r²SCAN run on Rh2SbAs (Pmn21) finished: absorption of a small sphere in water (400 to 700 nm) = 13 μm²/μm³, absorption of a small sphere in water (700 to 1350 nm) = 4.8 μm²/μm³
r2SCAN+rVV10 run on Ca5YTe6 (C2/m, #12) finished: permittivity at 633 nm (ε1) = 5.5, permittivity at 633 nm (ε2) = 0.35
r2SCAN+rVV10 run on cubic Cs (110)/cubic BP (110) finished: shortest distance across = 3.22 Å, interface dipole = -2.67 eV
HSE03 run on copper silver sulfide (P6_3/mmc, #194) finished: volume = 16.8 Å³/atom [expt.: AgCuS (Pmc21): volume = 17.63 Å³/atom (120 K, diffraction)]